First-principles data

| crystal | space group | system | method | remark | result | observed |
|---|---|---|---|---|---|---|
| Al$_{2}$Fe$_{4}$La$_{3}$ | C2/m, #12 | - | r2SCAN | - | ρ$_{calc}$ 5.88 g cm⁻³ | - |
| AgNiSrGe | P4/nmm, #129 | - | r2SCAN | - | bulk modulus B$_{0}$ 50 GPa | - |
| Sm3Cu3Sb4 | I-43d | - | r2SCAN | - | EFG V$_{zz}$ (Cu) 0.074 ×10²¹ V/m²; asymmetry parameter η of the Cu EFG tensor 0.00; unsigned quadrupole coupling constant (QCC) of Cu 0.394 MHz; highest zero-field quadrupole resonance frequency of the Cu nuclei 0.197 MHz; EFG V$_{zz}$ (Sb) -17.3 ×10²¹ V/m²; asymmetry parameter η of the Sb EFG tensor 0.00 | - |
| (100)-oriented SnCdCa$_{2}$Te$_{4}$ surface | P4/mmm, #123 | - | r2SCAN+rVV10 | - | surface formation energy 0.41 J m-2 | - |
| Y5PdAg4 | P4/mmm | - | r2SCAN | - | C$_{11}$ 114 GPa; C$_{12}$ 56.8 GPa; C$_{13}$ 59.4 GPa; C$_{33}$ 110 GPa; C$_{44}$ 31.6 GPa; C$_{66}$ 32.7 GPa | - |
| In$_{2}$ScLaO$_{6}$ | R$\bar{3}$, #148 | uniaxially strained by +1.6% along [11$\bar{2}$0], zero transverse strain | r2SCAN+rVV10 | - | E$_{strain}$ 2.863 meV/atom; uniaxial normal stress (compression negative) 3.783 GPa | - |
| C$_{24}$H$_{31}$BN$_{9}$Tl | R3m, #160 | - | r2SCAN+rVV10 | - | EFG V$_{zz}$ (Tl) -14.3 ×10²¹ V/m²; asymmetry parameter η of the Tl EFG tensor 0.00; EFG V$_{zz}$ (B) -1.32 ×10²¹ V/m²; asymmetry parameter η of the B EFG tensor 0.00; unsigned quadrupole coupling constant (QCC) of B 1.29 MHz; highest zero-field quadrupole resonance frequency of the B nuclei 0.646 MHz | - |
| Rb2KPuCl6 | P21/c | - | r2SCAN+U | - | volume 34.0 Å^3/atom | - |
| MoNa$_{3}$O$_{3}$N | Pmn2$_{1}$, #31 | - | r2SCAN | - | high-frequency relative permittivity 2.73; lattice contribution to the static dielectric constant 2.34; n 1.65; Δn 0.112; sub-bandgap reflectance 0.061; electronic polarizability volume 11.0 Å³ per formula unit | - |
| AgLuSe$_{2}$ | P$\bar{3}$m1, #164 | - | r2SCAN | - | Ag 4d orbital occupancy per atom 9.9; barycentre of the filled part of the Ag 4d band referenced to the valence band edge E$_{v}$ -3.41 eV; Lu 5d orbital occupancy per atom 1.9; Lu 4f orbital occupancy per atom 14; barycentre of the filled part of the Lu 4f band referenced to the valence band edge E$_{v}$ -4.79 eV; Se 4p orbital occupancy per atom 4.7 | - |
| (001)-oriented Zn$_{3}$Yb$_{2}$Ge$_{3}$ surface | C2/m, #12 | terminated by Yb over Zn | r2SCAN | - | surface formation energy 1.04 J m-2 | - |
| Pt$_{4}$AcCe$_{2}$ | Immm, #71 | - | r2SCAN | - | ρλ along the worst axis 22.1 ×10⁻¹⁶ Ω m² | - |
| Pd4Cu5Ge | P-1 | - | r2SCAN | - | unscreened free-carrier plasma energy ħω_p 5.26 eV; minimum unscreened plasma energy over polarizations 4.30 eV; plasmonic FOM (−Re ε/Im ε) at 633 nm 0.52; total solar absorptance of an opaque surface 34 %; visible light transmittance of a 10 nm film 26 %; energy width ΔE of the hyperbolic window 0.00 eV | - |
| Cu$_{2}$Pt$_{2}$Ni | C2/m, #12 | - | r2SCAN | - | N(E$_{F}$) 0.62 per eV per atom | - |
| (001)-oriented SmBO$_{3}$ surface | P$\bar{1}$, #2 | terminated by 2 O over Sm | r2SCAN | - | surface formation energy 0.77 J m-2 | - |
| beta-Mg$_{2}$SiO$_{4}$ | - | V$_{O}$ center, 4e (0, 0.25, 0.78) | DD-RSH-CAM | further charges may be stable | (+2/+1) charge transition level above the VBM 4.21 eV; (+2/+1) charge transition level below the CBM 4.63 eV; (+1/0) charge transition level above the VBM 5.65 eV; (+1/0) charge transition level below the CBM 3.20 eV | - |
| amorphous Si$_{85}$C$_{15}$ (density 2.364 g/cm³) | - | - | r2SCAN+rVV10 | a learned potential made the glass; this method failed its lab check; its conductivities tend to be low | thermal conductivity at 300 K from Allen-Feldman theory 0.706 W/mK; thermal diffusivity coefficient at 300 K 0.405 mm²/s | - |
| TiTl$_{2}$O$_{5}$ | Pbam, #55 | - | HSE06 | - | volume 12.7 Å^3/atom | - |
| AgScSe2 | P-3m1 | - | r2SCAN + spin-orbit coupling | The undoped crystal's own electrons and holes change the coefficient by 10 μV/K or more up to 10¹⁸ per cm³ at 900 K, and the second set's often at heavier doping and lower temperature too. Those values hang on the gap, and on giving electrons and holes the same relaxation time. r2SCAN usually makes a gap too narrow. HSE06 gives these bands a gap of 1.38 eV | S (undoped, 600 K) 189 uV/K; S (undoped, 900 K) 147 uV/K | - |
| Ba3In2TeO9 | P-3m1 | - | r2SCAN shifted to the HSE06 gap | - | computed absorption onset relative to the band gap 0.87 eV; direct absorption edge (α = 10 μm⁻¹) 4.66 eV; direct contribution to the absorption coefficient at 589 nm 0.86 per μm; theoretical maximum power conversion efficiency of a 0.5 μm thick solar cell from direct absorption 16.0 % | - |
| In$_{4}$CdAs$_{4}$Se | R3m, #160 | Mg$_{In}$ center, Wyckoff site 3a, x = 0, y = 0, z = 0.6 | HSE06 | - | (0/-1) charge transition level above the VBM 0.04 eV; (0/-1) charge transition level below the CBM 0.39 eV | - |
| InTiHf$_{2}$C | P4/mmm, #123 | - | r2SCAN | - | absorption cross section per unit volume of a small sphere in water from 400 to 700 nm 8.1 μm²/μm³; absorption cross section per unit volume of a small sphere in water from 700 to 1350 nm 5.6 μm²/μm³ | - |
| Ti3RhIr2 | Cmmm | - | r2SCAN | - | EFG V$_{zz}$ (Rh) 5.21 ×10²¹ V/m²; asymmetry parameter η of the Rh EFG tensor 0.01 | - |
| CaSr$_{2}$S$_{3}$ | Immm, #71 | - | r2SCAN+rVV10 | - | specific heat capacity at constant volume c$_{V}$ (T = 298 K) 0.450 J g⁻¹ K⁻¹ | - |
| Li2ZnGe | F-43m | - | MS2 | - | ΔH$_{f}$ -0.32 eV/atom | - |
| Ti$_{2}$MnSe$_{6}$ | C2/m, #12 | - | r2SCAN+rVV10 | - | C$_{44}$ 30.2 GPa; C$_{55}$ 18.5 GPa; C$_{66}$ 20.8 GPa; C$_{15}$ 5.2 GPa; C$_{25}$ 6.6 GPa; C$_{35}$ 22.5 GPa | - |
| Zn$_{3}$Cu$_{6}$As$_{4}$S$_{12}$ | P1, #1 | - | r2SCAN | - | ΔH$_{f}$ -0.43 eV/atom | - |
| LaRh$_{2}$ (111)/rhombohedral Al$_{2}$O$_{3}$ (0001) stack | - | - | r2SCAN+rVV10 | this method failed a lab check: work of separation | ideal work of separation (W$_{sep}$) 2.00 J m-2 | - |
| TaPt2 | I4/mmm | - | HSE06 | - | min. optical phonon freq. at Γ (imag. as negative) 113.6 1/cm | - |
| Ca3SiO | Imma | - | GW (G₀W₀@r2SCAN) | - | computed bandgap energy 0.83 eV | band gap = 0.87 eV (powder, diffuse reflectance) |
| ScOCl | Pmmn, #59 | - | SG4 | - | electron band mass 1.74 m₀ | - |
| ZnAgBa$_{2}$ | R3m, #160 | - | r2SCAN+rVV10 | - | Ba 5p orbital occupancy per atom 6.0; centroid of the occupied Ba 5p PDOS (E$_{F}$ = 0) -14.45 eV; Ag 4d orbital occupancy per atom 9.9; centroid of the occupied Ag 4d PDOS (E$_{F}$ = 0) -5.13 eV; Zn 3d orbital occupancy per atom 10; centroid of the occupied Zn 3d PDOS (E$_{F}$ = 0) -7.43 eV | - |